## Ba2ZnAs2(010)/HfGeO4(112), lattice match 2
r²SCAN+rVV10 results
work of separation: 1.20 J/m²
shortest interatomic distance across the interface: 2.64 Å
dipole-induced potential shift at the interface: -3.54 eV

## Li3BiO4 (P4_2/mnm)
DFT (r2SCAN) results
electron occupation of the 6s subshell per bismuth atom: 1.0
band center ε_6s − E_VBM of occupied Bi states: -8.37 eV
electron occupation of the 6p subshell per bismuth atom: 1.1
band center ε_6p − E_VBM of occupied Bi states: -3.67 eV
electron occupation of the 2p subshell per oxygen atom: 5.1
band center ε_2p − E_VBM of occupied O states: -1.54 eV

## NbRhGe (F-43m)
r²SCAN shifted to the HSE06 gap results
α_direct at λ = 589 nm: 10 per μm
photovoltaic efficiency limit of a 0.5 μm film from direct optical transitions: 20.9 %

## L21 TiFe2Ga, under biaxial strain of +1.5% in the (001) plane
PBEsol+DMFT results
largest screened d-shell local moment in the paramagnetic phase: 0.640 Bohr magnetons
largest instantaneous d-shell magnetic moment: 1.868 Bohr magnetons
ratio of the quasiparticle effective mass to the band mass: 1.783

## TiNbZn4 (F-43m), -4.5% (001) biaxial strain, out-of-plane dimension fixed
PET-MAD-S 1.6 (machine-learned potential) results
energy difference ΔE with respect to the unstrained lattice: 66.02 meV/atom
average in-plane stress (tensile positive): -17.91 GPa

## Sc2TeO6 (P4_2/mnm), oxygen self-interstitial (O_i), Δμ at the growth limit of lowest defect ΔHf
r²SCAN with HSE06 band edges results
remark: further charges may be stable
midgap formation energy: 2.92 eV

## CaPd3Sb2 (C2/m)
DFT (r2SCAN) results
electronic density of states at the Fermi level N(EF): 0.41 per eV per atom

## Zr7Co2Au2 (Imm2)
DFT (r2SCAN) results
absorptive part of the interband relative permittivity at 3 eV: 15
absorptive part of the interband relative permittivity at 5 eV: 7.8

## Li4PtGaO6 (C2)
DFT (r2SCAN) results
magnitude of the Pt spin magnetic moment with spin-orbit coupling: 0.24 Bohr magnetons
total spin moment (SOC included): 0.73 μB per formula unit

## ScPd6Bi (P4/mmm)
DFT (r2SCAN) results
CIELAB lightness L*: 81
colour parameter a*: -1
CIELAB b*: -2
C*: 2

## Ba3La4S9 (R3)
DFT (PBEsol) results
minimum optical phonon frequency ω_min at the Γ point (imaginary modes negative): 55.67 cm⁻¹
average electronic part of the relative permittivity: 5.476
mean long-wavelength refractive index: 2.340
birefringence Δn (ne − no): 0.073

## F-43m InSb(100) on P42/mnm FeF2(001)
r²SCAN+rVV10 results
work of separation: 0.78 J/m²
shortest interatomic distance across the interface: 2.32 Å
dipole-induced potential shift at the interface: 0.17 eV

## BaSr3Ge2 (Pmc21)
DFT (r2SCAN) results
maximum e33 over all directions: 0.32 C m⁻²
maximum d33 over all directions: 8.5 pC/N
maximum shear piezoelectric coefficient d: 13.2 pC/N
absolute hydrostatic piezoelectric constant dh: 2.3 pC/N
maximum longitudinal g coefficient: 31.2 mV m/N
largest electromechanical coupling k_t²: 0.6 %

## alpha-CF4
HSE06+D3 results
unit-cell parameter a: 8.477 Å
unit-cell edge length b: 4.295 Å
lattice constant c: 8.365 Å
density ρ: 2.205 g/cm^3
average nearest-neighbour interatomic distance: 1.325 Å
conventional unit-cell parameter β: 119.5 deg
experiment: a = 8.435, b = 4.32, c = 8.48 Å (diffraction, on the paper's own axes)

## Mo2Ru3Ga (P4/mmm)
DFT (r2SCAN) results
nearest-neighbour bond length d(Ru–Ga): 2.59 Å
nearest-neighbour bond length d(Mo–Ru): 2.66 Å

## Zr2TiAl3 (R-3m)
DFT (r2SCAN) results
E_f: -0.50 eV per atom

## ScRu2GaC (Cmcm)
DFT (r2SCAN) results
average interband contribution to Im(ε) in the 800–2500 nm range: 33

## FeCo3 (P2/m)
DFT (r2SCAN) results
Vzz at the Fe nucleus: -1.24 ×10²¹ V/m²
EFG asymmetry parameter η at the Fe site: 0.42

## Ga4Sb3As (P-43m)
hybrid DFT (HSE06) results
computed lowest direct bandgap: 0.71 eV
computed energy gap including spin-orbit interaction: 0.25 eV
computed spin-orbit-corrected direct band-gap energy: 0.49 eV
experiment: GaAs0.25Sb0.75 (alloy, F-43m): band gap = 0.68 eV (polycrystal, 300 K, optical)

## La6Ga11NbO28 (C2)
hybrid DFT (HSE06) results
computed band gap Eg: 5.03 eV
experiment: La3Ga5.5Nb0.5O14 (Ca3Ga2Ge4O14 type, trigonal (also called orthorhombic in the paper), P321): band gap = 3.95 eV (powder, 300 K, UV-vis absorption)

## HfPt6Ag (P4/mmm)
DFT (r2SCAN) results
bulk modulus: 230 GPa

## C7H14N2O4 (P-1), chlorine replacing oxygen (Cl_O), Wyck. 2i, x/a = 0.37, y/b = 0.53, z/c = 0.31
r²SCAN+rVV10 with HSE06 band edges results
(0/+) charge transition level above the VBM: 3.43 eV
donor ionization energy (0/+): 2.56 eV

## BaCaMgSb2 (Cmc21)
r²SCAN+rVV10 results
energy above hull (E_hull): 0.0 meV/atom
cohesive energy (E_coh): 3.53 eV per atom
density ρ: 4.47 g/cm^3
formation energy per atom including spin-orbit coupling: -1.166 eV per atom

## KNa4Cu3F12 (Im-3)
DFT (r2SCAN) results
nearest-neighbour bond length d(Cu–F): 1.84 Å
nearest-neighbour bond length d(Na–F): 2.24 Å
nearest-neighbour bond length d(K–F): 2.97 Å

## HfNi12Ga3 (P4/mmm)
DFT (r2SCAN) results
Fermi-level DOS including spin-orbit effects: 0.55 per eV per atom

## Rh2Al5 (P6_3/mmc)
DFT (r2SCAN) results
λe-ph: 0.13
partial λ of the lowest three phonon branches relative to λ_tot: 7 %
critical temperature for superconductivity: 0.00 K
anisotropic Tc: 0.00 K
phonon-enhanced Sommerfeld coefficient: 1.6 mJ/(K² mol of formula units)
spin-summed density of states at the Fermi energy: 0.09 per eV per atom

## K2PuZrS4 (P2/m)
DFT (r2SCAN) results
Vzz at the Zr nucleus: -2.48 ×10²¹ V/m²
EFG asymmetry parameter η at the Zr site: 0.25
Zr quadrupolar coupling magnitude: 10.6 MHz
position of the highest-frequency peak in the zirconium NQR spectrum: 3.13 MHz

## Tl3Cu3V2S8 (C2)
r²SCAN shifted to the HSE06 gap results
computed onset energy in excess of the band gap Eg: 0.19 eV
direct optical absorption onset E_onset at 10 μm⁻¹: 2.47 eV
α_direct at λ = 589 nm: 0.00 per μm
photovoltaic efficiency limit of a 0.5 μm film from direct optical transitions: 16.3 %

## CsSc(SeO3)2 (Pnma), (101) surface
r²SCAN+rVV10 results
surface ionization potential: 5.21 eV

## Rb2Li2P2S6 (C2/m)
r²SCAN+rVV10 results
mean Bader charge on rubidium atoms: 0.84 e
mean Bader charge on lithium atoms: 0.88 e
mean Bader charge on phosphorus atoms: 1.30 e
mean Bader charge on sulfur atoms: -1.01 e

## SrTiO3 (P21/m)
GW (G0W0 from r²SCAN) results
computed lowest direct bandgap: 6.49 eV
renormalisation factor Z at the valence-band maximum: 0.76
Z(CBM): 0.85
computed energy gap including spin-orbit interaction: 6.26 eV
computed spin-orbit-corrected direct band-gap energy: 6.49 eV
experiment: SrTiO3 (cubic perovskite, Pm-3m): smallest direct gap = 3.77 eV (single crystal, 300 K, spectroscopic ellipsometry), band gap = 3.2 eV

## CdZnPb2Bi4 (I-4)
MS0 results
remark: doubtful: it includes the strain energy of another functional's geometry
E_f: 0.11 eV per atom